Simulation summary

[DFT-HSE06] Cl6InNaNp (P-31c, No. 163): calculated Eg = 2.0 eV
[DFT-HSE06] F6FrMnV (Imma, No. 74): calculated Eg = 3.4 eV
[DFT-HSE06] Si-III: calculated Eg = 0.0 eV; vs expt.: band gap = 0.03 eV (BC8, direct)
[DFT-PBEsol] AgCdPS4 (I-4, No. 82), using the NaCdPS4 cell parameters: calculated Eg = 1.4 eV
[DFT-HSE06] MoO8V2 (P2_1/m, No. 11): calculated Eg = 3.0 eV
[DFT (LDA)] GaNZr3 (Cmcm, No. 63): calculated Eg = 0.0 eV
[DFT-HSE06] BaCeF8K2 (I-4m2, No. 119): calculated Eg = 4.8 eV
[MS0] C5Nb4Ta (I4/m, No. 87), using the Hf4TaC5 cell parameters: calculated Eg = 0.0 eV
[DFT-PBEsol] ZnSe (R3m): calculated Eg = 1.3 eV; vs expt.: ZnSe (cubic, F-43m): band gap = 2.67 eV (300 K)
[B3LYP] alpha-ClIn (remark: it relaxed far from the starting structure): calculated Eg = 3.7 eV
[DFT-r2SCAN] Ti2CdC (P63/mmc): calculated Eg = 0.0 eV
[PBEsol+D3(BJ)] Ag2Hg2P2S5Se3 (P1, No. 1): calculated Eg = 1.1 eV
[DFT-r2SCAN] TiNb2B (Cmcm): calculated Eg = 0.0 eV
[DFT-HSE06] CuF6HRb (P1, No. 1): calculated Eg = 3.1 eV
[DFT-HSE06] P14SnZn (Pnma, No. 62): calculated Eg = 1.9 eV; vs expt.: band gap = 1.6 eV
[DFT-HSE06] TlPO4·H2O (P-1, No. 2): calculated Eg = 3.6 eV
[DFT-r2SCAN] Ti2ZnN (P63/mmc), +2% biaxial strain in the (0001) plane: calculated Eg = 0.0 eV
[HISS] Ag3HfS4 (P-43m, No. 215): calculated Eg = 0.0 eV
[DFT-r2SCAN] Au2Pd4Ti3 (P-1, No. 2): calculated Eg = 0.0 eV
[r2SCAN+SOC] As3LiSi2 (Imm2, No. 44): calculated Eg = 0.4 eV
[DFT-r2SCAN] La3Zn2Ga (P4/mmm), +1.5% biaxial strain in the (100) plane, other dimensions held: calculated Eg = 0.0 eV
[DFT-HSE06] Sr2ZnN2 (I4/mmm): calculated Eg = 1.7 eV
[DFT-r2SCAN] Y2AlTe (Cmcm): calculated Eg = 0.0 eV
[DFT-HSE06] C9H7Cl2NO (P-1, No. 2): calculated Eg = 2.7 eV